According to HSE06, Gd3AlO6 (space group #36) has a computed least direct gap of 5.91 eV.

At the HSE06+D3 level, InSCl (space group #160) shows a computed least direct gap of 3.50 eV, a computed band gap with spin-orbit coupling of 3.36 eV, a density of 4.25 g/cm³ and an energy above competing phases of 22 meV/atom.

At the HSE06 level, Ga4Al3Ge14P7 (space group #25) shows a computed least direct gap of 1.03 eV.

According to HSE06, KPuF4 (space group #123) has a computed least direct gap of 3.65 eV.

At the r2SCAN+rVV10 level, In2Te5 (space group #12) shows a computed least direct gap of 1.27 eV and a computed band gap with spin-orbit coupling of 0.81 eV.

According to HSEsol, ZrSnO4 (space group #13) has a computed least direct gap of 5.53 eV, a density of 6.38 g/cm³ and an energy above competing phases of 46 meV/atom.

At the HSE06 level, K3P6N11 (space group #213) shows a computed least direct gap of 5.40 eV and a computed band gap with spin-orbit coupling of 5.40 eV.

At the HSE06 level, Ag2GaNbO2(AsO4)2 (space group #33) shows a computed least direct gap of 3.83 eV.

When Bi2TeSe2 (alloy, R-3m) is measured, the band gap is 0.25 eV (ARPES at 10-80 K). At the GW (G₀W₀@r2SCAN) level, Bi2TeSe2 (space group #160) shows a computed least direct gap of 0.83 eV, a quasiparticle weight at valence top of 0.76 and a quasiparticle weight at conduction bottom of 0.79.

According to HSE06, K4US5 (space group #79) has a computed least direct gap of 2.31 eV, a computed band gap with spin-orbit coupling of 1.79 eV and a computed least direct gap with spin-orbit coupling of 1.92 eV.

According to HSE06, Cs2SBr6 (space group #225) has a computed least direct gap of 2.46 eV and a computed band gap with spin-orbit coupling of 2.08 eV.

At the HSE06 level, Rb8ZrMo6O24 (space group #12) shows a computed least direct gap of 5.48 eV and a computed band gap with spin-orbit coupling of 5.46 eV.

At the HSE06 level, Rb3YSc2Te6 (space group #12) shows a computed least direct gap of 2.44 eV, a computed band gap with spin-orbit coupling of 1.41 eV and a computed least direct gap with spin-orbit coupling of 2.11 eV.

According to HSE06, RbInSnF6 (space group #149) has a computed least direct gap of 5.15 eV, a computed band gap with spin-orbit coupling of 4.77 eV and a computed least direct gap with spin-orbit coupling of 5.12 eV.

According to HSE06, ordered PbSe0.75S0.25 (space group #123) has a computed least direct gap of 0.68 eV.

In experiments on Cd0.5Zn0.5Se (alloy, F-43m), the band gap is 2.1 eV (experimental value quoted from Adachi's 2009 compilation). According to HSE06, ordered Cd0.5Zn0.5Se (space group #115) has a computed least direct gap of 1.84 eV.

At the HSE06 level, Mg3Cd4S7 (space group #173) shows a computed least direct gap of 3.13 eV and a computed band gap with spin-orbit coupling of 3.10 eV.

In the lab, MnSb2O6 (P321) shows a band gap of 1.78 eV (nanostructure, photoacoustic spectroscopy). At the HSE06 level, rosiaite-type MnSb2O6 shows a computed least direct gap of 2.99 eV and a computed band gap with spin-orbit coupling of 2.99 eV.

According to HSE06, MgMnSnS4 (space group #74) has a computed least direct gap of 0.59 eV.

At the HSE06 level, K2BeSe2 (space group #72) shows a computed least direct gap of 3.88 eV.

At the HSE06 level, Sr2PtRuO6 (space group C2/m) shows a computed least direct gap of 1.40 eV.

At the HSE06 level, RbCuF3 (space group I4/mcm) shows a computed least direct gap of 4.66 eV.

At the r2SCANh level, CdGaSb3 (space group #33) shows a computed least direct gap of 1.40 eV, a computed band gap with spin-orbit coupling of 1.26 eV, a density of 5.54 g/cm³ and an energy above competing phases of 31 meV/atom.

At the HSE06 level, Rb4CdBr6 (space group #167) shows a computed least direct gap of 4.57 eV and a computed band gap with spin-orbit coupling of 4.42 eV.

According to r2SCAN+rVV10, TiSn(PO4)2 (space group #11) has a computed least direct gap of 2.24 eV and a computed band gap with spin-orbit coupling of 2.17 eV.

According to HSE06, vacancy-ordered double perovskite Rb2SnBr6 has a computed least direct gap of 2.24 eV, a computed band gap with spin-orbit coupling of 2.13 eV and a computed least direct gap with spin-orbit coupling of 2.13 eV.

According to r2SCAN+rVV10, C22H12Cl2 (space group P21/c) has a computed least direct gap of 0.66 eV.

According to HSE06, CoRhTiSe4 (space group #8) has a computed least direct gap of 0.77 eV.

At the HSE06 level, NaSrInCl6 (space group P-31c) shows a computed least direct gap of 4.95 eV and a computed band gap with spin-orbit coupling of 4.94 eV.

At the rVV10 level, Bi2O2Se (space group #139) shows a computed least direct gap of 1.19 eV.

At the HSE06 level, Li2UN2 (space group #164) shows a computed least direct gap of 2.03 eV.

According to r2SCAN+rVV10, Cs2Rb3KH6 (space group #12) has a computed least direct gap of 2.94 eV.